Measured properties

As measured, C5H7F3NO2V (P-1, Z = 2, 93 K, diffraction) is found to have a cell volume of 362.9 Å³.

UO3 (ReO3 type, Pm-3m, 4 atoms per cell) was studied experimentally, and its cell volume equals 71.78 Å³.

As measured, CaMgC2O6 (R-3, hexagonal axes, 30 atoms per cell, diffraction) is found to have a cell volume of 321.3 Å³.

As measured, Cu2H3C4SN2Cl (P-1, 26 atoms per cell, 298 K, diffraction) is found to have a cell volume of 320.9 Å³.

As measured, U3Si2 (tetragonal, P4/mbm, Z = 2) is found to have a cell volume of 209.6 Å³.

ZrS (P4/nmm, 4 atoms per cell, diffraction) was studied experimentally, and its cell volume equals 79.52 Å³.

As measured, BaMo2P3O12 (R-3c, hexagonal axes, Z = 6, diffraction) is found to have a cell volume of 1460 Å³.

As measured, BaFe2S3 (Cmcm, 24 atoms per cell, powder XRD at room temperature) is found to have a cell volume of 523.3 Å³.